First-principles data

Formula & Symmetry & Case & Method & Remark & Result & observed \\
\hline
NpO$_6$PaSr$_2$ & No. 14 & - & r²SCAN+U & - & spontaneous magnetization 0.29 T & - \\
nickel ditelluride & No. 58 & - & r²SCAN+rVV10 & - & cell volume per atom 22.4 A^3/atom & NiTe2 (P-3m1): volume 22.94 Å³/atom (diffraction) \\
Rb$_2$Rh$_2$S$_6$U & No. 12 & - & DFT (r2SCAN) & - & m$_e$* 1.40 m₀ & - \\
F$_6$Mg$_2$Sr & No. 162 & for T = 300 K & DFT (r2SCAN) & - & wavenumber below which vibrational modes carry 50% of the heat current 68 cm^-1; wavenumber below which vibrational modes carry 90% of the heat current 209 cm^-1 & - \\
Mg$_5$PdSn & No. 123 & - & DFT (PBEsol) & - & lowest optical phonon frequency at Γ (imaginary shown as negative) 97.46 cm^-1 & - \\
amorphous Ge30S49Te21 & - & - & r²SCAN+rVV10 & a learned potential made the glass & specific heat capacity in the harmonic approximation at 100 K 0.224 J g⁻¹ K⁻¹; specific heat capacity in the harmonic approximation at 150 K 0.282 J g⁻¹ K⁻¹; specific heat capacity in the harmonic approximation at 200 K 0.317 J g⁻¹ K⁻¹; specific heat capacity in the harmonic approximation at 250 K 0.338 J g⁻¹ K⁻¹; specific heat capacity in the harmonic approximation at 300 K 0.352 J g⁻¹ K⁻¹; specific heat capacity in the harmonic approximation at 400 K 0.366 J g⁻¹ K⁻¹ & - \\
As$_3$GaIr$_4$La$_2$ & No. 115 & - & DFT (r2SCAN) & - & ε$_2$^inter(0.5 eV) 35; ε$_2$^inter(0.75 eV) 31; ε$_2$^inter(1 eV) 23; ε$_2$^inter(1.25 eV) 22; ε$_2$^inter(1.5 eV) 18; ε$_2$^inter(2 eV) 15 & - \\
Ag$_2$AlInO$_4$ & No. 164 & positive charge carriers (holes) & r²SCAN + SOC & The undoped crystal's own electrons and holes change the coefficient by 10 μV/K or more up to 10¹⁸ per cm³ at 900 K, and the second set's often at heavier doping and lower temperature too. Those values hang on the gap, and on giving electrons and holes the same relaxation time. r2SCAN usually makes a gap too narrow. HSE06 gives these bands a gap of 2.03 eV & thermopower at 300 K for a doping level of 1e+18 cm⁻³ 782 uV/K; thermopower at 300 K for a doping level of 1e+19 cm⁻³ 583 uV/K; thermopower at 300 K for a doping level of 1e+20 cm⁻³ 385 uV/K; thermopower at 300 K for a doping level of 1e+21 cm⁻³ 187 uV/K & - \\
L12 TiAl3 & Pm-3m & Co substituting for Ti, 1 in 8 & DFT (PBEsol) & - & N(E) within ~0.4 eV of E$_F$ 0.499 states/eV per atom & - \\
Rb2SrPuO4 & P2/m & - & r²SCAN+U & - & unsigned on-site spin magnetic moment (Pu, w/ SOC) 3.39 μ_B & - \\
RbLiCdO2 & P3m1 & - & MACE-MPA-0 (machine-learned potential) & without LO-TO splitting & highest phonon wavenumber at q = 0 (without LO–TO splitting) 467 cm^-1 & - \\
SrLaGaTcO6 & P-43m & - & hybrid DFT (HSE06) & - & theoretical min. direct gap 3.04 eV; density 6.77 g/cm3 & - \\
a-La$_{18.18}$O$_{63.64}$Si$_{18.18}$ & - & point defect Fe$_{Si}$, avg. over sites & DFT (r2SCAN) & the same calculation in HSE06 failed its lab check; a learned potential made the glass & (-/0) acceptor level above the valence band 1.35 eV; (2-/-) double acceptor level above the valence band 3.28 eV; (3-/2-) triple acceptor level above the valence band 4.37 eV; (-/+) transition level above the valence band 0.93 eV & - \\
hexagonal hafnium diboride & - & +1.5% [11$\bar{2}$0] uniaxial strain & rev-vdW-DF2 & - & lowest optical phonon frequency at Γ (imaginary shown as negative) 437.4 cm^-1 & - \\
a-As$_{41}$Te$_{27}$Ge$_{24}$Se$_8$ & - & - & r²SCAN+rVV10 & a learned potential made the glass; this method failed its lab check; its conductivities tend to be low & κ$_{AF}$ at 300 K 0.149 W/(m·K); thermal diffusivity a (T = 300 K) 0.111 mm²/s & - \\
IrMnSi & No. 62 & - & DFT (r2SCAN) & - & mean Bader basin volume V$_{Bader}$ of Mn 11.0 Å³; mean Bader basin volume V$_{Bader}$ of Ir 21.9 Å³; mean Bader basin volume V$_{Bader}$ of Si 9.8 Å³ & - \\
HfNb$_4$Zr & No. 216 & - & DFT (r2SCAN) & - & occupation n_5d per Hf atom 2.7; barycentre of the filled part of the Hf 5d band referenced to the Fermi energy -1.10 eV; occupation n_4d per Zr atom 2.9; barycentre of the filled part of the Zr 4d band referenced to the Fermi energy -1.05 eV; occupation n_4d per Nb atom 4.4; barycentre of the filled part of the Nb 4d band referenced to the Fermi energy -1.46 eV & - \\
Cs2Li3AlO4 & Ibam & - & DFT (r2SCAN) & - & occupation n_5p per Cs atom 5.9; VBM-referenced center of mass of the occupied Cs 5p partial DOS -7.62 eV; occupation n_3p per Al atom 0.8; VBM-referenced center of mass of the occupied Al 3p partial DOS -2.34 eV; occupation n_2p per O atom 5.4; VBM-referenced center of mass of the occupied O 2p partial DOS -1.24 eV & - \\
Mg2Ag3Al2 & C2/m & - & DFT (r2SCAN) & - & 11 component of the elastic stiffness tensor in Voigt notation 113 GPa; 12 component of the elastic stiffness tensor in Voigt notation 60.0 GPa; 13 component of the elastic stiffness tensor in Voigt notation 55.1 GPa; 22 component of the elastic stiffness tensor in Voigt notation 106 GPa; 23 component of the elastic stiffness tensor in Voigt notation 66.7 GPa; 33 component of the elastic stiffness tensor in Voigt notation 124 GPa & - \\
CuO$_{12}$P$_3$Th$_2$ & No. 15 & (100) surface, half a plane of O termination above P & DFT (r2SCAN) & - & E − E$_{VBM}$ of occupied surface states 0.47 eV; energy separation of unfilled surface states below the conduction-band bottom 0.80 eV; mean of the two principal surface stresses (tension positive) 3.3 N/m & - \\
cubic diindium trioxide & - & Zr$_{In}$–V$_{In}$ pair & hybrid DFT (HSE06) & Zr_In–v_In(+2) can rearrange into a lower defect; the host may rearrange around Zr_In–v_In(+2); shallow levels aren't counted & highest stable charge state 2 e & - \\
ZrAl3-type Pd3In & I4/mmm & - & DFT (r2SCAN) & - & dν/dP of the highest-wavenumber mode 3.2 cm-1/GPa; Gruneisen parameter of the highest phonon mode 2.58; smallest Gruneisen parameter of phonon modes at 50 cm-1 and above 2.2; B 161 GPa & - \\
AcLuO$_3$ & No. 62 & - & DFT (r2SCAN) & - & E$_{form}$ -3.77 eV atom⁻¹ & - \\
BaTe$_5$Yb$_4$ & No. 166 & - & r²SCAN+rVV10 & - & bulk modulus B$_0$ 42 GPa & - \\